In the gas phase, scandium has an electron affinity of 0.18 eV as a free atom. The electron affinity of titanium is 0.076 eV. Tables give the electron affinity of vanadium as 0.53 eV. For chromium, the electron affinity is 0.68 eV. The electron affinity of manganese is not positive, as its atom forms no stable anion. For iron, the electron affinity is 0.15 eV.